Computed values

| Formula | Symmetry | System | Theory | Result | measured |
|---|---|---|---|---|---|
| trigonal Be2HfC2 | P-3m1, trigonal | - | r²SCAN | density ρ 7.97 g/cm^3; ΔE vs. competing phases 54 meV atom⁻¹; E_coh per atom 6.39 eV atom⁻¹; total density of states (TDOS) at E_F 0.05 per eV per atom | - |
| monoclinic AlTlF4 | C2/c, monoclinic | - | r²SCAN | density ρ 6.25 g/cm^3; ΔE vs. competing phases -23 meV atom⁻¹; E_coh per atom 4.79 eV atom⁻¹ | AlTlF4 (phase not stated): density 6.1 g/cm³ |
| cubic Li2O | Fm-3m, cubic | - | r²SCAN | cell volume per atom 8 Å³ per atom | volume 8.26 Å³/atom (diffraction) |
| rhombohedral ScYTe3 | R3m, rhombohedral | - | optB86b-vdW | cell volume per atom 32 Å³ per atom | - |
| zinc-blende BeTe | - | - | GGA-PBEsol | lattice thermal conductivity at 300 K, averaged over x, y and z 86.21 W/m-K; orientation-averaged phonon thermal conductivity at 300 K for isotopically pure material 178.2 W/m-K | - |
| hexagonal ScCsI3 | P63/mmc, hexagonal | - | r2SCAN+rVV10 | cell volume per atom 40 Å³ per atom | - |
| Ca in a 900 nm thick Ga21In15N36 layer doped to 3 × 10¹⁶ cm⁻³ | - | - | VASP (PBE+U) | level position in the gap, E_t − E_VBM 0.4558 eV; log₁₀ J_d -25.6 A/cm² | - |
| tetragonal AlIn2N3 | I-4m2, tetragonal | uniaxially strained by +2.4% along [001] | PET-OMat-S (machine-learned potential) | lattice thermal conductivity at 300 K, averaged over x, y and z 63.37 W/m-K; phonon thermal conductivity perpendicular to the c-axis at 300 K 72.68 W/m-K; orientation-averaged phonon thermal conductivity at 300 K for isotopically pure material 63.88 W/m-K | - |